First-principles data

BaSi₄O₉ (#150), H interstitial defect
functional: DD-RSH-CAM
transition level above valence band (+1/-1): 5.95 eV
transition level below conduction band (+1/-1): 2.76 eV

SnHgCu₂Te₂Se₂ (#5), F substituting for Se, defect formation energy minimized over growth conditions
functional: r2SCAN+rVV10 with HSE06 band edges
formation energy with Fermi level at valence band top (charge +1): 1.23 eV
formation energy with Fermi level at valence band top (charge -1): 1.56 eV

RhRuP (#216)
functional: r²SCAN
states at the Fermi level per eV per atom of its element (Ru 4d): 1.58
states at the Fermi level per eV per atom of its element (Rh 4d): 0.76
states at the Fermi level per eV per atom of its element (P 3p): 0.16

MgCu₂GeTe₄ (#121), Mg vacancy
functional: r2SCAN+rVV10 with HSE06 band edges
remark: further charges may be stable
transition level above valence band (0/-1): 0.05 eV
transition level below conduction band (0/-1): 0.83 eV
transition level above valence band (-1/-2): 0.18 eV
transition level below conduction band (-1/-2): 0.70 eV

AlIn₃Sb₄ (#121)
functional: r2SCAN+rVV10
mean Bader charge (In): 0.53 e
mean Bader charge (Al): 1.79 e
mean Bader charge (Sb): -0.84 e

CsPbBr3 (Cmcm), -2% uniaxial strain along [100]
functional: r²SCAN
volume: 38.6 Å³ per atom
measured: unstrained CsPbBr3 (Pnma): volume = 39.83 Å³/atom (diffraction)

UYLi₂F₈ (#82)
functional: r2SCAN+U
formation energy: -3.88 eV per atom

Ti₃HfO₈ (#2), O self-interstitial, defect formation energy minimized over growth conditions
functional: r2SCAN with HSE06 band edges
formation energy with Fermi level in mid gap: 3.06 eV

In₆AuBa (#123)
functional: r²SCAN
states at the Fermi level per eV per atom of its element (Ba 5d): 0.33
states at the Fermi level per eV per atom of its element (Au 5d): 0.060
states at the Fermi level per eV per atom of its element (In 5s): 0.064
states at the Fermi level per eV per atom of its element (In 5p): 0.25

GaIrLa (#194)
functional: r²SCAN
quadrupole coupling size (Ga): 66.3 MHz
highest NQR line (Ga): 33.1 MHz

RuSeS (110) surface (#198), S termination above Ru₂SeS, from the bulk band edges
functional: HSE06
surface ionization energy: 5.89 eV

Y₂SrSi₃O₁₀ (#2), holes
functional: HSE06 + spin-orbit coupling
remark: The holes are so heavy that they may hop rather than move in bands, which the calculation assumes
highest power factor over relaxation time (300 K): 5.8 ×10¹⁰ W/(m K² s)
highest power factor over relaxation time (600 K): 7.1 ×10¹⁰ W/(m K² s)
highest power factor over relaxation time (900 K): 7.9 ×10¹⁰ W/(m K² s)

Sc3O (P6322), +1.5% biaxial strain in the (0001) plane, other dimensions held
functional: GGA-PBEsol
density of states within about 0.2 eV of the Fermi level: 1.418 states/eV per atom
energy relative to the unstrained cell: 4.613 meV/atom
mean in-plane stress, positive in tension: 3.108 GPa

GeO₂ (germanium oxide) (#33), (010) face, slab thickness = 10.8 Å
functional: r2SCAN+rVV10
surface electron affinity: 5.29 eV

GaNiFrF₆ (#74)
functional: r2SCAN+U
field gradient Vzz (Ga): 4.57 ×10²¹ V/m²
field gradient's asymmetry (Ga): 0.01
quadrupole coupling size (Ga): 18.9 MHz
highest NQR line (Ga): 9.45 MHz

Tl₃BSe₃ (#11)
functional: r2SCAN + spin-orbit coupling
remark: The undoped crystal's own electrons and holes change the coefficient by 10 μV/K or more up to 10¹⁸ per cm³ at 900 K, and the second set's often at heavier doping and lower temperature too. Those values hang on the gap, and on giving electrons and holes the same relaxation time. r2SCAN usually makes a gap too narrow. HSE06 gives these bands a gap of 1.10 eV
undoped Seebeck coefficient with scattering by density of states (600 K): 76 μV/K
undoped Seebeck coefficient with scattering by density of states (900 K): -12 μV/K

PdAgSe₂ (#166)
functional: r²SCAN
elastic constant (C11): 126 GPa
elastic constant (C12): 65.0 GPa
elastic constant (C13): 74.4 GPa
elastic constant (C33): 103 GPa
elastic constant (C44): 21.3 GPa
elastic constant (C14): 11.4 GPa

CsK2Sb (Fm-3m)
functional: r2SCAN + spin-orbit coupling
undoped Seebeck coefficient (900 K): -602 μV/K

SnCu₂Y₂ (#127)
functional: r²SCAN
mean Bader charge (Y): 1.59 e
mean Bader charge (Cu): -1.10 e
mean Bader charge (Sn): -0.99 e

SnBa₃P₃ (#62)
functional: r2SCAN+rVV10
electrons per atom (filled shells, Ba 5p): 6.0
band centre from the Fermi level (filled shells, Ba 5p): -14.26 eV
electrons per atom (filled shells, Sn 5s): 1.4
band centre from the Fermi level (filled shells, Sn 5s): -8.20 eV
electrons per atom (filled shells, Sn 5p): 2.5
electrons per atom (filled shells, P 3p): 4.5

coesite (silicon(IV) oxide) (#15), +1% (100) biaxial strain
functional: SevenNet-0 (machine-learned potential)
volume: 12.1 Å³ per atom
measured: unstrained SiO2 (C2/c): volume = 11.45 Å³/atom (diffraction)

NbS (niobium(II) sulfide) (#109)
functional: r²SCAN
shear modulus: 103 GPa
Young's modulus: 261 GPa
Poisson ratio: 0.27
density: 6.64 g/cm³
hydrostatic bulk modulus: 188 GPa
universal anisotropy index: 0.08

CaSiTeO6 (P312), at 300 K
functional: r²SCAN
lattice thermal conductivity within one 100 nm grain (a): 11 W/(m K)
lattice thermal conductivity within one 100 nm grain (b): 11 W/(m K)
lattice thermal conductivity within one 100 nm grain (c): 4.1 W/(m K)

CuRb₂ClF₃ (#41)
functional: r²SCAN
electron mass (along a): 11 m_e
electron mass (along b): 15 m_e
electron mass (along c): 41 m_e